{"formula": "Cu2BeSnTe4", "sg": "I-4", "xc": "r2SCAN+rVV10", "lattice thermal conductivity along a at 300 K by the Boltzmann equation in r2SCAN [W/(m K)]": 9.84, "lattice thermal conductivity along b at 300 K by the Boltzmann equation in r2SCAN [W/(m K)]": 9.84, "lattice thermal conductivity along c at 300 K by the Boltzmann equation in r2SCAN [W/(m K)]": 8.39, "free path beyond which half of the heat is carried at 300 K by the Boltzmann equation in r2SCAN [nm]": 131.3, "mean lattice thermal conductivity with one isotope of each element at 300 K by the Boltzmann equation in r2SCAN [W/(m K)]": 9.61, "share of the heat-carrying phonons' scattering that is by four-phonon collisions at 300 K by the Boltzmann equation in r2SCAN [%]": 13.8}
{"formula": "BaGaF5", "sg": "P212121", "xc": "r2SCAN", "lattice thermal conductivity along a at 300 K by the Boltzmann equation in r2SCAN [W/(m K)]": 1.20, "lattice thermal conductivity along b at 300 K by the Boltzmann equation in r2SCAN [W/(m K)]": 1.26, "lattice thermal conductivity along c at 300 K by the Boltzmann equation in r2SCAN [W/(m K)]": 1.31, "free path beyond which half of the heat is carried at 300 K by the Boltzmann equation in r2SCAN [nm]": 9.4, "mean lattice thermal conductivity with one isotope of each element at 300 K by the Boltzmann equation in r2SCAN [W/(m K)]": 1.26, "share of the heat-carrying phonons' scattering that is by four-phonon collisions at 300 K by the Boltzmann equation in r2SCAN [%]": 10.6}
{"formula": "cubic antiperovskite Mg₃SbN", "xc": "r2SCAN", "lattice thermal conductivity along a at 300 K by the Boltzmann equation in r2SCAN [W/(m K)]": 8.80, "lattice thermal conductivity along b at 300 K by the Boltzmann equation in r2SCAN [W/(m K)]": 8.80, "lattice thermal conductivity along c at 300 K by the Boltzmann equation in r2SCAN [W/(m K)]": 8.80, "free path beyond which half of the heat is carried at 300 K by the Boltzmann equation in r2SCAN [nm]": 22.3, "mean lattice thermal conductivity with one isotope of each element at 300 K by the Boltzmann equation in r2SCAN [W/(m K)]": 9.05, "share of the heat-carrying phonons' scattering that is by four-phonon collisions at 300 K by the Boltzmann equation in r2SCAN [%]": 9.3}
{"formula": "rhombohedral HgInPSe", "sg": "R3m", "xc": "r2SCAN+rVV10", "lattice thermal conductivity along a at 300 K by the Boltzmann equation in r2SCAN [W/(m K)]": 2.20, "lattice thermal conductivity along b at 300 K by the Boltzmann equation in r2SCAN [W/(m K)]": 2.20, "lattice thermal conductivity along c at 300 K by the Boltzmann equation in r2SCAN [W/(m K)]": 1.13, "free path beyond which half of the heat is carried at 300 K by the Boltzmann equation in r2SCAN [nm]": 12.9, "mean lattice thermal conductivity with one isotope of each element at 300 K by the Boltzmann equation in r2SCAN [W/(m K)]": 1.85, "share of the heat-carrying phonons' scattering that is by four-phonon collisions at 300 K by the Boltzmann equation in r2SCAN [%]": 35.3}
{"formula": "cubic Cu₆MnNbSe₈", "sg": "F-43m", "xc": "r2SCAN", "remark": "without scattering by spins", "lattice thermal conductivity along a at 300 K by the Boltzmann equation in r2SCAN [W/(m K)]": 4.98, "lattice thermal conductivity along b at 300 K by the Boltzmann equation in r2SCAN [W/(m K)]": 4.98, "lattice thermal conductivity along c at 300 K by the Boltzmann equation in r2SCAN [W/(m K)]": 4.98, "mean lattice thermal conductivity with one isotope of each element at 300 K by the Boltzmann equation in r2SCAN [W/(m K)]": 5.04, "lattice thermal conductivity in its best direction at 300 K by the Boltzmann equation in r2SCAN [W/(m K)]": 4.98}
{"formula": "cubic Bi₄Ge₃O₁₂", "sg": "I-43d", "xc": "r2SCAN", "lattice thermal conductivity along a at 300 K by the Boltzmann equation in r2SCAN [W/(m K)]": 1.93, "lattice thermal conductivity along b at 300 K by the Boltzmann equation in r2SCAN [W/(m K)]": 1.93, "lattice thermal conductivity along c at 300 K by the Boltzmann equation in r2SCAN [W/(m K)]": 1.93, "free path beyond which half of the heat is carried at 300 K by the Boltzmann equation in r2SCAN [nm]": 51.3, "mean lattice thermal conductivity with one isotope of each element at 300 K by the Boltzmann equation in r2SCAN [W/(m K)]": 2.08, "share of the heat-carrying phonons' scattering that is by four-phonon collisions at 300 K by the Boltzmann equation in r2SCAN [%]": 12.5, "measured": "thermal conductivity 2.59 W/(m K) (eulytine, single crystal, 300 K)"}
{"formula": "rock salt YN", "xc": "r2SCAN", "lattice thermal conductivity along a at 300 K by the Boltzmann equation in r2SCAN [W/(m K)]": 21.22, "lattice thermal conductivity along b at 300 K by the Boltzmann equation in r2SCAN [W/(m K)]": 21.22, "lattice thermal conductivity along c at 300 K by the Boltzmann equation in r2SCAN [W/(m K)]": 21.22, "free path beyond which half of the heat is carried at 300 K by the Boltzmann equation in r2SCAN [nm]": 36.2, "mean lattice thermal conductivity with one isotope of each element at 300 K by the Boltzmann equation in r2SCAN [W/(m K)]": 21.23, "share of the heat-carrying phonons' scattering that is by four-phonon collisions at 300 K by the Boltzmann equation in r2SCAN [%]": 7.7}
{"formula": "orthorhombic Mg₂ZnSeS₂", "sg": "Cmc2₁", "xc": "r2SCAN+rVV10", "lattice thermal conductivity along a at 300 K by the Boltzmann equation in r2SCAN [W/(m K)]": 10.22, "lattice thermal conductivity along b at 300 K by the Boltzmann equation in r2SCAN [W/(m K)]": 10.46, "lattice thermal conductivity along c at 300 K by the Boltzmann equation in r2SCAN [W/(m K)]": 12.62, "free path beyond which half of the heat is carried at 300 K by the Boltzmann equation in r2SCAN [nm]": 118.9, "mean lattice thermal conductivity with one isotope of each element at 300 K by the Boltzmann equation in r2SCAN [W/(m K)]": 11.49, "share of the heat-carrying phonons' scattering that is by four-phonon collisions at 300 K by the Boltzmann equation in r2SCAN [%]": 9.7}
{"formula": "HfZrO₄", "sg": "P2₁/c", "xc": "r2SCAN", "lattice thermal conductivity along a at 300 K by the Boltzmann equation in r2SCAN [W/(m K)]": 13.94, "lattice thermal conductivity along b at 300 K by the Boltzmann equation in r2SCAN [W/(m K)]": 12.85, "lattice thermal conductivity along c at 300 K by the Boltzmann equation in r2SCAN [W/(m K)]": 15.25, "free path beyond which half of the heat is carried at 300 K by the Boltzmann equation in r2SCAN [nm]": 32.4, "mean lattice thermal conductivity with one isotope of each element at 300 K by the Boltzmann equation in r2SCAN [W/(m K)]": 14.57, "share of the heat-carrying phonons' scattering that is by four-phonon collisions at 300 K by the Boltzmann equation in r2SCAN [%]": 5.6}
{"formula": "rock-salt CaO", "sg": "Fm-3m", "xc": "r2SCAN+rVV10", "lattice thermal conductivity along a at 300 K by the Boltzmann equation in r2SCAN [W/(m K)]": 31.83, "lattice thermal conductivity along b at 300 K by the Boltzmann equation in r2SCAN [W/(m K)]": 31.83, "lattice thermal conductivity along c at 300 K by the Boltzmann equation in r2SCAN [W/(m K)]": 31.83, "free path beyond which half of the heat is carried at 300 K by the Boltzmann equation in r2SCAN [nm]": 34.7, "mean lattice thermal conductivity with one isotope of each element at 300 K by the Boltzmann equation in r2SCAN [W/(m K)]": 33.38, "share of the heat-carrying phonons' scattering that is by four-phonon collisions at 300 K by the Boltzmann equation in r2SCAN [%]": 9.7, "measured": "thermal conductivity 27 W/(m K) (300 K), thermal conductivity 14 W/(m K) (ceramic, pore-free)"}
{"formula": "rhombohedral Sr₆ScGa(BO₃)₆", "sg": "R-3", "xc": "r2SCAN", "lattice thermal conductivity along a at 300 K by the Boltzmann equation in r2SCAN [W/(m K)]": 2.39, "lattice thermal conductivity along b at 300 K by the Boltzmann equation in r2SCAN [W/(m K)]": 2.39, "lattice thermal conductivity along c at 300 K by the Boltzmann equation in r2SCAN [W/(m K)]": 3.21, "free path beyond which half of the heat is carried at 300 K by the Boltzmann equation in r2SCAN [nm]": 26.8, "mean lattice thermal conductivity with one isotope of each element at 300 K by the Boltzmann equation in r2SCAN [W/(m K)]": 2.68, "share of the heat-carrying phonons' scattering that is by four-phonon collisions at 300 K by the Boltzmann equation in r2SCAN [%]": 6.5}
{"formula": "trigonal Ag₂AuSn₅P₆", "sg": "P-3m1", "xc": "r2SCAN", "remark": "without scattering by electrons; metallic, and in good metals electrons carry most of the heat; the lattice part leaves out scattering by electrons, so may be too high", "lattice thermal conductivity along a at 300 K by the Boltzmann equation in r2SCAN [W/(m K)]": 0.99, "lattice thermal conductivity along b at 300 K by the Boltzmann equation in r2SCAN [W/(m K)]": 0.99, "lattice thermal conductivity along c at 300 K by the Boltzmann equation in r2SCAN [W/(m K)]": 0.70, "mean lattice thermal conductivity with one isotope of each element at 300 K by the Boltzmann equation in r2SCAN [W/(m K)]": 0.90, "lattice thermal conductivity in its best direction at 300 K by the Boltzmann equation in r2SCAN [W/(m K)]": 0.99}
{"formula": "tetragonal MgF₂", "xc": "r2SCAN", "lattice thermal conductivity along a at 300 K by the Boltzmann equation in r2SCAN [W/(m K)]": 18.68, "lattice thermal conductivity along b at 300 K by the Boltzmann equation in r2SCAN [W/(m K)]": 18.68, "lattice thermal conductivity along c at 300 K by the Boltzmann equation in r2SCAN [W/(m K)]": 29.82, "free path beyond which half of the heat is carried at 300 K by the Boltzmann equation in r2SCAN [nm]": 15.6, "mean lattice thermal conductivity with one isotope of each element at 300 K by the Boltzmann equation in r2SCAN [W/(m K)]": 22.73, "share of the heat-carrying phonons' scattering that is by four-phonon collisions at 300 K by the Boltzmann equation in r2SCAN [%]": 8.0, "measured": "thermal conductivity 21 W/(m K) (single crystal, in the basal plane), thermal conductivity 21 W/(m K) (rutile, single crystal, along c, 300 K)"}
{"formula": "monoclinic InNbO₄", "sg": "P2/c", "xc": "r2SCAN+rVV10", "lattice thermal conductivity along a at 300 K by the Boltzmann equation in r2SCAN [W/(m K)]": 10.89, "lattice thermal conductivity along b at 300 K by the Boltzmann equation in r2SCAN [W/(m K)]": 7.33, "lattice thermal conductivity along c at 300 K by the Boltzmann equation in r2SCAN [W/(m K)]": 12.94, "free path beyond which half of the heat is carried at 300 K by the Boltzmann equation in r2SCAN [nm]": 41.3, "mean lattice thermal conductivity with one isotope of each element at 300 K by the Boltzmann equation in r2SCAN [W/(m K)]": 10.40, "share of the heat-carrying phonons' scattering that is by four-phonon collisions at 300 K by the Boltzmann equation in r2SCAN [%]": 4.1}
{"formula": "Zn2PN3", "sg": "Cmc21", "xc": "r2SCAN", "lattice thermal conductivity along a at 300 K by the Boltzmann equation in r2SCAN [W/(m K)]": 29.76, "lattice thermal conductivity along b at 300 K by the Boltzmann equation in r2SCAN [W/(m K)]": 27.01, "lattice thermal conductivity along c at 300 K by the Boltzmann equation in r2SCAN [W/(m K)]": 33.76, "free path beyond which half of the heat is carried at 300 K by the Boltzmann equation in r2SCAN [nm]": 342.5, "mean lattice thermal conductivity with one isotope of each element at 300 K by the Boltzmann equation in r2SCAN [W/(m K)]": 31.61, "share of the heat-carrying phonons' scattering that is by four-phonon collisions at 300 K by the Boltzmann equation in r2SCAN [%]": 5.0}
{"formula": "tetragonal ZnIn₂GeN₄", "sg": "I-42m", "xc": "r2SCAN", "lattice thermal conductivity along a at 300 K by the Boltzmann equation in r2SCAN [W/(m K)]": 38.94, "lattice thermal conductivity along b at 300 K by the Boltzmann equation in r2SCAN [W/(m K)]": 38.94, "lattice thermal conductivity along c at 300 K by the Boltzmann equation in r2SCAN [W/(m K)]": 38.95, "free path beyond which half of the heat is carried at 300 K by the Boltzmann equation in r2SCAN [nm]": 204.4, "mean lattice thermal conductivity with one isotope of each element at 300 K by the Boltzmann equation in r2SCAN [W/(m K)]": 40.29, "share of the heat-carrying phonons' scattering that is by four-phonon collisions at 300 K by the Boltzmann equation in r2SCAN [%]": 4.3}
{"formula": "monoclinic Cu₂CdGeTeS₃", "sg": "Cm", "xc": "r2SCAN", "lattice thermal conductivity along a at 300 K by the Boltzmann equation in r2SCAN [W/(m K)]": 3.94, "lattice thermal conductivity along b at 300 K by the Boltzmann equation in r2SCAN [W/(m K)]": 3.63, "lattice thermal conductivity along c at 300 K by the Boltzmann equation in r2SCAN [W/(m K)]": 3.46, "free path beyond which half of the heat is carried at 300 K by the Boltzmann equation in r2SCAN [nm]": 129.8, "mean lattice thermal conductivity with one isotope of each element at 300 K by the Boltzmann equation in r2SCAN [W/(m K)]": 3.63, "share of the heat-carrying phonons' scattering that is by four-phonon collisions at 300 K by the Boltzmann equation in r2SCAN [%]": 15.3}
{"formula": "monoclinic K₂PbIn₂O₆", "sg": "C2/m", "xc": "r2SCAN", "lattice thermal conductivity along a at 300 K by the Boltzmann equation in r2SCAN [W/(m K)]": 6.07, "lattice thermal conductivity along b at 300 K by the Boltzmann equation in r2SCAN [W/(m K)]": 5.80, "lattice thermal conductivity along c at 300 K by the Boltzmann equation in r2SCAN [W/(m K)]": 2.50, "free path beyond which half of the heat is carried at 300 K by the Boltzmann equation in r2SCAN [nm]": 32.5, "mean lattice thermal conductivity with one isotope of each element at 300 K by the Boltzmann equation in r2SCAN [W/(m K)]": 4.68, "share of the heat-carrying phonons' scattering that is by four-phonon collisions at 300 K by the Boltzmann equation in r2SCAN [%]": 6.6}
{"formula": "10H-ZnS", "xc": "r2SCAN", "lattice thermal conductivity along a at 300 K by the Boltzmann equation in r2SCAN [W/(m K)]": 30.19, "lattice thermal conductivity along b at 300 K by the Boltzmann equation in r2SCAN [W/(m K)]": 30.19, "lattice thermal conductivity along c at 300 K by the Boltzmann equation in r2SCAN [W/(m K)]": 22.91, "free path beyond which half of the heat is carried at 300 K by the Boltzmann equation in r2SCAN [nm]": 321.3, "mean lattice thermal conductivity with one isotope of each element at 300 K by the Boltzmann equation in r2SCAN [W/(m K)]": 30.40, "share of the heat-carrying phonons' scattering that is by four-phonon collisions at 300 K by the Boltzmann equation in r2SCAN [%]": 17.7, "measured": "ZnS (wurtzite, P63mc): thermal conductivity 27 W/(m K) (in the basal plane); ZnS (zincblende, F-43m): thermal conductivity 0.26 W/(cm K) (300 K)"}
{"formula": "chalcopyrite ZnGeP2", "sg": "I-42d", "xc": "r2SCAN", "lattice thermal conductivity along a at 300 K by the Boltzmann equation in r2SCAN [W/(m K)]": 41.46, "lattice thermal conductivity along b at 300 K by the Boltzmann equation in r2SCAN [W/(m K)]": 41.46, "lattice thermal conductivity along c at 300 K by the Boltzmann equation in r2SCAN [W/(m K)]": 41.46, "free path beyond which half of the heat is carried at 300 K by the Boltzmann equation in r2SCAN [nm]": 502.1, "mean lattice thermal conductivity with one isotope of each element at 300 K by the Boltzmann equation in r2SCAN [W/(m K)]": 45.06, "share of the heat-carrying phonons' scattering that is by four-phonon collisions at 300 K by the Boltzmann equation in r2SCAN [%]": 8.4, "measured": "thermal conductivity 35 W/(m K) (single crystal, in the basal plane), thermal conductivity 36 W/(m K) (chalcopyrite, single crystal, along c)"}
{"formula": "orthorhombic CdZnTeS", "sg": "Pca2₁", "xc": "r2SCAN", "lattice thermal conductivity along a at 300 K by the Boltzmann equation in r2SCAN [W/(m K)]": 3.02, "lattice thermal conductivity along b at 300 K by the Boltzmann equation in r2SCAN [W/(m K)]": 3.80, "lattice thermal conductivity along c at 300 K by the Boltzmann equation in r2SCAN [W/(m K)]": 3.55, "free path beyond which half of the heat is carried at 300 K by the Boltzmann equation in r2SCAN [nm]": 90.5, "mean lattice thermal conductivity with one isotope of each element at 300 K by the Boltzmann equation in r2SCAN [W/(m K)]": 3.54, "share of the heat-carrying phonons' scattering that is by four-phonon collisions at 300 K by the Boltzmann equation in r2SCAN [%]": 17.5}
{"formula": "BiSb3Se6", "sg": "P21/m", "xc": "r2SCAN+rVV10", "lattice thermal conductivity along a at 300 K by the Boltzmann equation in r2SCAN [W/(m K)]": 0.48, "lattice thermal conductivity along b at 300 K by the Boltzmann equation in r2SCAN [W/(m K)]": 0.99, "lattice thermal conductivity along c at 300 K by the Boltzmann equation in r2SCAN [W/(m K)]": 0.23, "free path beyond which half of the heat is carried at 300 K by the Boltzmann equation in r2SCAN [nm]": 3.6, "mean lattice thermal conductivity with one isotope of each element at 300 K by the Boltzmann equation in r2SCAN [W/(m K)]": 0.58, "share of the heat-carrying phonons' scattering that is by four-phonon collisions at 300 K by the Boltzmann equation in r2SCAN [%]": 11.4}
{"formula": "Zn2Sn2As3P", "sg": "C2", "xc": "r2SCAN+rVV10", "lattice thermal conductivity along a at 300 K by the Boltzmann equation in r2SCAN [W/(m K)]": 18.81, "lattice thermal conductivity along b at 300 K by the Boltzmann equation in r2SCAN [W/(m K)]": 18.72, "lattice thermal conductivity along c at 300 K by the Boltzmann equation in r2SCAN [W/(m K)]": 17.57, "free path beyond which half of the heat is carried at 300 K by the Boltzmann equation in r2SCAN [nm]": 335.2, "mean lattice thermal conductivity with one isotope of each element at 300 K by the Boltzmann equation in r2SCAN [W/(m K)]": 19.08, "share of the heat-carrying phonons' scattering that is by four-phonon collisions at 300 K by the Boltzmann equation in r2SCAN [%]": 9.9, "measured": "ZnSnP0.5As1.5 (alloy, I-42d): thermal conductivity 2.8 W/(m K) (300 K, flash thermal diffusivity)"}
{"formula": "orthorhombic Li₂GeS₃", "sg": "Cmc2₁", "xc": "r2SCAN", "lattice thermal conductivity along a at 300 K by the Boltzmann equation in r2SCAN [W/(m K)]": 5.32, "lattice thermal conductivity along b at 300 K by the Boltzmann equation in r2SCAN [W/(m K)]": 6.17, "lattice thermal conductivity along c at 300 K by the Boltzmann equation in r2SCAN [W/(m K)]": 7.83, "free path beyond which half of the heat is carried at 300 K by the Boltzmann equation in r2SCAN [nm]": 54.6, "mean lattice thermal conductivity with one isotope of each element at 300 K by the Boltzmann equation in r2SCAN [W/(m K)]": 6.56, "share of the heat-carrying phonons' scattering that is by four-phonon collisions at 300 K by the Boltzmann equation in r2SCAN [%]": 12.8}